Simulation summary

With optB86b-vdW+U, we obtain for Ba2VO4 in I4/mmm, No. 139 (+3% biaxial strain in the (100) plane, other dimensions held) a magnetic moment per atom of 0.14 μB/atom.
With r2SCAN+rVV10, we obtain for Ba2RhIr in R3m, No. 160 a magnetic moment per atom of 0.40 μB/atom.
With r2SCAN meta-GGA, we obtain for TaMnIrZn in I-4m2 a magnetic moment per atom of 0.00 μB/atom.
With PBEsol+SOC, we obtain for LuFeNSe in P4/mmm, No. 123 (remark: not the ground state) a magnetic moment per atom of 0.81 μB/atom.
Calculations on ScInTe3 in Cmc21 with vdW-DF-cx yield a magnetic moment per atom of 0.00 μB/atom.
With PBEsol+SOC, we obtain for TiCrSi3C5 in P3m1, No. 156 a magnetic moment per atom of 0.20 μB/atom.
With r2SCAN+rVV10, we obtain for K2MgGeSe4 in I-42m, No. 121 a magnetic moment per atom of 0.00 μB/atom.
Calculations on TiV4Ge3 in I4/mcm, No. 140 with r2SCAN meta-GGA yield a magnetic moment per atom of 0.00 μB/atom.
Calculations on Ti3SbTe3 in P63/m, No. 176 with r2SCAN+rVV10 yield a magnetic moment per atom of 0.14 μB/atom.
With r2SCAN meta-GGA, we obtain for LiBa5Nb4O15 in R-3m a magnetic moment per atom of 0.04 μB/atom.
Calculations on Tl2SnSe5 in I4/mcm, No. 140 with r2SCAN+rVV10 yield a magnetic moment per atom of 0.00 μB/atom.
With r2SCAN+rVV10, we obtain for Na2CeUTe4 in P2/m, No. 10 a magnetic moment per atom of 0.00 μB/atom.
Calculations on VFe in Pm-3m with r2SCAN meta-GGA yield a magnetic moment per atom of 0.41 μB/atom. Experiment gives it a net moment of 0.41 μB/atom (roughly).
Calculations on K2InTiBr6 in P-1, No. 2 with r2SCAN+U+rVV10 yield a magnetic moment per atom of 0.00 μB/atom.
With r2SCAN meta-GGA, we obtain for CaY12Ni6 in Im-3 a magnetic moment per atom of 0.06 μB/atom.
With r2SCAN meta-GGA, we obtain for VPd2Au in P4/mmm, No. 123 a magnetic moment per atom of 0.00 μB/atom.
Calculations on Bi4MnFe3O12 in P1 with r2SCAN+U yield a magnetic moment per atom of 0.05 μB/atom.
Calculations on V2CdBr6 in C2/m, No. 12 with DFT-LDA yield a magnetic moment per atom of 0.67 μB/atom.
Calculations on PbCdMn2F8 in Cmmm, No. 65 with r2SCAN+U yield a magnetic moment per atom of 0.00 μB/atom.
Calculations on Co3Ag3Sb4 in P21/m with r2SCAN+rVV10 yield a magnetic moment per atom of 0.00 μB/atom.
With r2SCAN meta-GGA, we obtain for CaY2HfSe6 in C2/m, No. 12 a magnetic moment per atom of 0.00 μB/atom.
With HSE06 hybrid DFT, we obtain for In8Ga23IrO48 in P1, No. 1 a magnetic moment per atom of 0.00 μB/atom.
With DFT-LDA, we obtain for NbCo2Ir in Fm-3m, No. 225 a magnetic moment per atom of 0.40 μB/atom.
With HSE06 hybrid DFT, we obtain for Fe3Si in Fm-3m a magnetic moment per atom of 2.02 μB/atom. When it is measured, the saturation moment per atom is 1.2 μB (saturation magnetization).
Calculations on Ti6Nb2Al in C2/m, No. 12 with r2SCAN meta-GGA yield a magnetic moment per atom of 0.00 μB/atom.
With r2SCAN+U, we obtain for Ba2ScUO6 in Fm-3m, No. 225 a magnetic moment per atom of 0.00 μB/atom.
With r2SCAN meta-GGA, we obtain for B2 TiZn in Pm-3m a magnetic moment per atom of 0.00 μB/atom.
Calculations on Pd2Te in Ama2, No. 40 with r2SCAN+rVV10 yield a magnetic moment per atom of 0.00 μB/atom.
With BEEF-vdW, we obtain for Ti3InB4 in P-6m2, No. 187 a magnetic moment per atom of 0.00 μB/atom.
With r2SCAN meta-GGA, we obtain for CrRh3Ir12 in P4/mmm a magnetic moment per atom of 0.00 μB/atom.
With r2SCAN meta-GGA, we obtain for LaMnPdGe2 in I-4m2, No. 119 a magnetic moment per atom of 0.83 μB/atom.
Calculations on Ca6MoO8 in I4/mmm, No. 139 with r2SCAN+U yield a magnetic moment per atom of 0.00 μB/atom.